Calculated properties

- Ti3Se4 (C2/m), (010) surface, 6.9 Å film: r²SCAN theoretical band gap 0.00 eV [expt.: bulk Ti3Se4 (C2/m): band gap 0 eV (metallic, no gap)]
- Rb2Mn3Br8 (R-3m): HSE06 theoretical band gap 4.21 eV